Values from experiment

In the laboratory, Cu2CdSnSe4 (stannite, I-42m, 16 atoms per cell, ceramic, 300 K, powder XRD) shows a cell volume V of 387.5 Å³.